Calculated properties

According to DFT-HSE06, Au2SnBr2F4 (space group Fmmm) has a calculated smallest direct gap of 0.30 eV.
Experiment gives Sr2GeSe4 (Ama2) a band gap of 2.0 eV (optical) and a density of 4.66 g/cm³ (orthorhombic, calculated from lattice parameters). According to HSEsol, gamma-Sr2GeSe4 has a calculated smallest direct gap of 2.70 eV, a D_calc of 4.72 g cm⁻³ and an energy above the convex hull of competing phases of -18 meV/atom.
At the DFT-HSE06 level, Zn6SiO8 (space group P-42m) shows a calculated smallest direct gap of 3.35 eV, a D_calc of 5.02 g cm⁻³ and an energy above the convex hull of competing phases of 37 meV/atom.
At the vdW-DF3-opt2 level, Cd2PtTe2Br4 (space group R-3m) shows a calculated smallest direct gap of 0.55 eV.
According to HSEsol, Rb2AlS2I (space group C2/m) has a calculated smallest direct gap of 4.21 eV, a D_calc of 2.66 g cm⁻³ and an energy above the convex hull of competing phases of 52 meV/atom.
Measurements on Cs2SnCl6 (Fm-3m) find an optical gap of 4.89 eV (powder, diffuse reflectance). According to DFT-HSE06, vacancy-ordered double perovskite cesium hexachlorostannate has a calculated smallest direct gap of 3.78 eV.
According to DFT-HSE06, NbNS (space group Pmmn) has a calculated smallest direct gap of 1.07 eV.
At the DFT-HSE06 level, RbZn2AsTe (space group P3m1) shows a calculated smallest direct gap of 1.30 eV, a D_calc of 4.93 g cm⁻³ and an energy above the convex hull of competing phases of 8 meV/atom.
At the DFT-HSE06 level, K2CuBi (space group Cmcm) shows a calculated smallest direct gap of 1.62 eV.
At the DFT-r2SCAN level, cesium lead fluoride (CsPbF3) (space group Pnma) shows a calculated smallest direct gap of 3.35 eV.
At the DFT-HSE06 level, Na2GaAlSi2O8 (space group P-4) shows a calculated smallest direct gap of 6.41 eV.
At the DFT-HSE06 level, CsGaSeBr2 (space group P-1) shows a calculated smallest direct gap of 3.93 eV.
At the DFT-HSE06 level, K4HfTe4 (space group Pnma) shows a calculated smallest direct gap of 3.28 eV.
At the DFT-HSE06 level, Tl2HgSb2Te5 (space group R3m) shows a calculated smallest direct gap of 0.62 eV.
According to DFT-HSE06, RuPo2 (space group Pnnm) has a calculated smallest direct gap of 0.99 eV.
According to DFT-r2SCAN, CuMo2Br3Cl4 (space group P2_1/m) has a calculated smallest direct gap of 1.92 eV.
At the DFT-HSE06 level, HgF2 (space group Pnma) shows a calculated smallest direct gap of 2.71 eV.
At the DFT-HSE06 level, NaAg2SeI (space group Fmm2) shows a calculated smallest direct gap of 1.57 eV.
At the DFT-HSE06 level, NaInCl2 (space group R-3m) shows a calculated smallest direct gap of 3.63 eV.
At the DFT-HSE06 level, CsBiF4 (space group P6_3/mmc) shows a calculated smallest direct gap of 6.19 eV and a D_calc of 5.75 g cm⁻³.
At the DFT-r2SCAN level, Cs3CdBr5 (space group I4/mcm) shows a calculated smallest direct gap of 3.68 eV.
According to DFT-HSE06, CsGaSe2-mC16 has a calculated smallest direct gap of 3.63 eV.
According to DFT-r2SCAN, Cs2Li2FeO4 (space group C2/m) has a calculated smallest direct gap of 1.36 eV.
According to DFT-HSE06, Sc2RhAgBi2 (space group P-4m2) has a calculated smallest direct gap of 0.25 eV.